Simulation summary

## Sr3Pd2Au in Cmmm
r2SCAN results
E_hull: 64 meV atom⁻¹
E_coh: 3.46 eV per atom
density of states at the Fermi energy: 0.35 per eV per atom
Sommerfeld parameter γ from the bare DOS at E_F: 4.98 mJ/(mol K²)
density ρ: 7.11 g/cm3
ΔH_f (incl. SOC): -0.621 eV per atom

## TaNb2O6 in P42/mnm
PBEsol+DMFT results
electronic specific heat coefficient: 8.586 mJ/(mol K²)

## TmIrGe in Pnma
r2SCAN results
remark: 4f levels left out
E_hull: 0.0 meV atom⁻¹
density of states at the Fermi energy: 0.29 per eV per atom
Sommerfeld parameter γ from the bare DOS at E_F: 2.07 mJ/(mol K²)
density ρ: 13.33 g/cm3
ΔH_f (incl. SOC): -1.059 eV per atom

## CaRu2Si2 in I4/mmm, no. 139
r2SCAN results
E_hull: 0.0 meV atom⁻¹
E_coh: 5.59 eV per atom
density of states at the Fermi energy: 0.29 per eV per atom
Sommerfeld parameter γ from the bare DOS at E_F: 3.40 mJ/(mol K²)
density ρ: 5.88 g/cm3

## NiSe2 in Pbca, no. 61
PBEsol+DMFT results
electronic specific heat coefficient: 7.125 mJ/(mol K²)
observed: NiSe2 (Pa-3): Sommerfeld coefficient = 8.49 mJ/(mol K²) (by heat capacity)

## CPV3 in Cmcm, no. 63, (001) plane strained biaxially by -1%
PBEsol+DMFT results
electronic specific heat coefficient: 10.765 mJ/(mol K²)

## PdPtGe2 in Pmc21
r2SCAN results
E_hull: 13 meV atom⁻¹
E_coh: 4.83 eV per atom
density of states at the Fermi energy: 0.26 per eV per atom
Sommerfeld parameter γ from the bare DOS at E_F: 2.44 mJ/(mol K²)
density ρ: 11.38 g/cm3
ΔH_f (incl. SOC): -0.432 eV per atom

## CrO6RuSn in P42nm, no. 102
r²SCAN+U results
constant-volume heat capacity at 50 K: 14.4 J/(mol K)
constant-volume heat capacity at 100 K: 54.0 J/(mol K)
constant-volume heat capacity at 200 K: 123.3 J/(mol K)
constant-volume heat capacity at 298 K: 163.8 J/(mol K)
constant-volume heat capacity at 600 K: 206.1 J/(mol K)
constant-volume heat capacity at 1000 K: 216.9 J/(mol K)

## Cd3NiY10 in P63/mmc, no. 194
r2SCAN results
E_hull: 0.0 meV atom⁻¹
E_coh: 3.77 eV per atom
density of states at the Fermi energy: 0.65 per eV per atom
Sommerfeld parameter γ from the bare DOS at E_F: 21.6 mJ/(mol K²)
density ρ: 5.39 g/cm3

## CaO6SbSr2 in C2/m, no. 12
r2SCAN results
E_hull: 55 meV atom⁻¹
E_coh: 5.04 eV per atom
density of states at the Fermi energy: 0.65 per eV per atom
Sommerfeld parameter γ from the bare DOS at E_F: 15.4 mJ/(mol K²)
density ρ: 5.01 g/cm3
ΔH_f (incl. SOC): -2.514 eV per atom

## Mg13ZnGe14Sb27P in P1, element: P
PBEsol, harmonic, at constant volume results
vibrational heat capacity at 298 K from PBEsol harmonic phonon calculations: 1322 J/(mol K)

## Ag5YZn7 in Imm2, no. 44
r2SCAN results
E_hull: 101 meV atom⁻¹
E_coh: 2.30 eV per atom
density of states at the Fermi energy: 0.41 per eV per atom
Sommerfeld parameter γ from the bare DOS at E_F: 12.5 mJ/(mol K²)
density ρ: 8.14 g/cm3